1. orthorhombic Ca2VO3 [Immm]: r²SCAN+U ratio of bulk modulus to shear modulus 1.50, speed of longitudinal sound waves 7.94 km s⁻¹, speed of sound (transverse waves) 4.72 km s⁻¹, Debye sound velocity v_D 5.22 km s⁻¹, T_Debye 673 K, theoretical minimum κ_L 1.8 W/mK
2. trigonal molybdenum sulfide selenide [P-3m1]: r²SCAN+rVV10 net magnetization 0.00 μ_B/atom
3. orthorhombic TiCo2 [Cmmm]: SevenNet-0 (machine-learned potential) V/N 12.0 Å3/atom; vs experiment: TiCo2 (Fd-3m): volume = 12.55 Å³/atom (diffraction)
4. orthorhombic Bi4Se3S3 [Pmc21]: Boltzmann equation in r²SCAN+rVV10 off-diagonal fraction κ_OD/κ_L at 300 K (BTE, r2SCAN) 18.35 %, average phonon linewidth-to-frequency ratio at 300 K from the Boltzmann transport equation with r2SCAN 4.02 %, Tr(κ_L)/3 at 300 K from DFT (r2SCAN) and the Boltzmann transport equation 0.99 W/mK
5. orthorhombic RbGdHgSe3 [Cmcm]: r²SCAN+rVV10 absolute value of the nuclear quadrupole coupling constant of gadolinium 245 MHz, max. NQR freq. (Gd) 123 MHz
6. tetragonal BaCoNiP2 [I-4m2]: r²SCAN zz component of the Ba electric-field-gradient tensor in its principal axis system -8.75 ×10²¹ V/m², EFG asymmetry parameter η at the Ba site 0.01, absolute value of the nuclear quadrupole coupling constant of barium 49.9 MHz, max. NQR freq. (Ba) 25.0 MHz, zz component of the Co electric-field-gradient tensor in its principal axis system -3.41 ×10²¹ V/m², EFG asymmetry parameter η at the Co site 0.01
7. monoclinic In2Te2Se [Cc], selenium-on-indium antisite defect, site 4a at 0.05 0.26 0.51, in the growth that favours it most: r²SCAN+rVV10 with HSE06 band edges charge-state +3 formation energy (E_F at the VB maximum) 2.12 eV, charge-state +2 formation energy (E_F at the VB maximum) 1.39 eV, charge-state +1 formation energy (E_F at the VB maximum) 1.39 eV, charge-state 0 formation energy (E_F at the VB maximum) 1.84 eV, charge-state -1 formation energy (E_F at the VB maximum) 2.54 eV
8. monoclinic Bi5Cu4S10 [C2/m], (001) surface, S-terminated, with Cu beneath: r²SCAN mean of the two principal surface stresses (tension positive) 0.2 N/m
9. Na2Ti6O13 [C2/m]: r²SCANh, of the electrons alone, at long wavelengths birefringence magnitude 0.241, optical refractive index 2.120
10. hexagonal HfAuAl [P63/mmc]: GGA-PBEsol mean density of states in a window of roughly ±0.4 eV centred on E_F 0.650 states/eV per atom
11. orthorhombic Cr2Pd6Pt [Fmmm]: r²SCAN + SOC anisotropy constant K 0.81 MJ/m³, E_MAE 0.34 meV per magnetic atom
12. hexagonal CdCu [P-6m2]: GGA-PBEsol K_0 105 GPa
13. Rb2AuH5 [I4mm]: RPA@r²SCAN formation energy -0.12 eV per atom
14. cubic Ba2HfTaO6 [Fm-3m], (110) surface: r²SCAN WF 3.52 eV
15. rhombohedral aluminum carbide, (0001) surface, atoms: as cut: HSE06, as a correction to r²SCAN+rVV10 surface HSE06-calculated ionization energy (IE) 3.90 eV, surface HSE06 electron affinity 1.74 eV
16. trigonal Fe2AlSi2 [P-3m1]: MACE-MPA-0 (machine-learned potential) V/N 12.6 Å3/atom